## Zr$_{2}$CoIr$_{3}$In$_{2}$ (C222), ε$_{biax}$ = +1% in the (010) plane
r²SCAN results
remark: without LO-TO splitting
maximum zone-center phonon frequency (no LO-TO splitting): 246 cm^-1

## Hf$_{2}$SnS$_{6}$ (P$\bar{3}$m1)
r2SCAN+rVV10 results
remark: without LO-TO splitting
maximum zone-center phonon frequency (no LO-TO splitting): 363 cm^-1

## Cs$_{2}$CdSnCl$_{6}$ (Fm$\bar{3}$m)
WC results
remark: without LO-TO splitting
maximum zone-center phonon frequency (no LO-TO splitting): 271 cm^-1

## ZnNb$_{2}$B$_{6}$ (P6/mmm)
HSE results
remark: without LO-TO splitting
maximum zone-center phonon frequency (no LO-TO splitting): 891 cm^-1

## YHfNO$_{2}$ (I2$_{1}$2$_{1}$2$_{1}$)
MACE-MPA-0 (machine-learned potential) results
remark: without LO-TO splitting
maximum zone-center phonon frequency (no LO-TO splitting): 810 cm^-1

## A15 Cr3Pt (Pm-3n)
PET-MAD-S 1.6 (machine-learned potential) results
remark: without LO-TO splitting
maximum zone-center phonon frequency (no LO-TO splitting): 232 cm^-1

## Ga$_{2}$GeTe (I$\bar{4}$2d)
r2SCAN+rVV10 results
remark: without LO-TO splitting
maximum zone-center phonon frequency (no LO-TO splitting): 296 cm^-1

## Ag$_{3}$BiTe$_{4}$ (C2/m)
r2SCAN+rVV10 results
remark: has imaginary modes; without LO-TO splitting
maximum zone-center phonon frequency (no LO-TO splitting): 160 cm^-1

## InSn (P4/mmm), under an applied pressure of 2 GPa
MACE-MPA-0 (machine-learned potential) results
remark: doubtful: it relaxed to a cell whose proportions differ from the given one's by over 8%; without LO-TO splitting
maximum zone-center phonon frequency (no LO-TO splitting): 114 cm^-1

## Zr$_{2}$CSb (R$\bar{3}$m)
PET-OMat-S (machine-learned potential) results
remark: without LO-TO splitting
maximum zone-center phonon frequency (no LO-TO splitting): 541 cm^-1

## tetragonal Ba1 K2 O4 Pt1 (I-4m2)
MACE-MPA-0 (machine-learned potential) results
remark: without LO-TO splitting
maximum zone-center phonon frequency (no LO-TO splitting): 609 cm^-1

## wurtzite CdTe (P63mc)
GGA-PBEsol results
remark: without LO-TO splitting
maximum zone-center phonon frequency (no LO-TO splitting): 145 cm^-1
lab value: CdTe (F-43m): highest zone-centre phonon 141 cm⁻¹ (Raman scattering)

## WBO$_{4}$ (I$\bar{4}$)
PET-OMat-S (machine-learned potential) results
remark: doubtful: it relaxed to a cell whose proportions differ from the given one's by over 8%; without LO-TO splitting
maximum zone-center phonon frequency (no LO-TO splitting): 1008 cm^-1

## C$_{4}$H$_{6}$O$_{2}$S$_{2}$ (P$\bar{1}$)
PET-OMAD-S+D3(BJ) (machine-learned potential) results
remark: without LO-TO splitting
maximum zone-center phonon frequency (no LO-TO splitting): 3067 cm^-1

## SrBe$_{2}$P$_{2}$ (P$\bar{3}$m1)
r²SCAN results
remark: without LO-TO splitting
maximum zone-center phonon frequency (no LO-TO splitting): 528 cm^-1

## Ca4SSe3 (P4/mmm)
GGA-PBEsol results
remark: without LO-TO splitting
maximum zone-center phonon frequency (no LO-TO splitting): 261 cm^-1